## orthorhombic CuCsSe (Cmcm)
hybrid DFT (HSE06) results
remark: doubtful: two programs disagree under PBEsol
lattice constant b: 12.53 Å

## triclinic C14H4F6N4 (P-1)
r²SCAN+D3(BJ) results
lattice constant b: 8.389 Å
lattice constant c: 8.516 Å
density: 1.886 g/cm³
mean distance to the nearest neighbour: 1.268 Å
lab value: a = 4.693, b = 8.435, c = 8.485 Å (single crystal, 100 K, single-crystal X-ray diffraction, on the paper's own axes)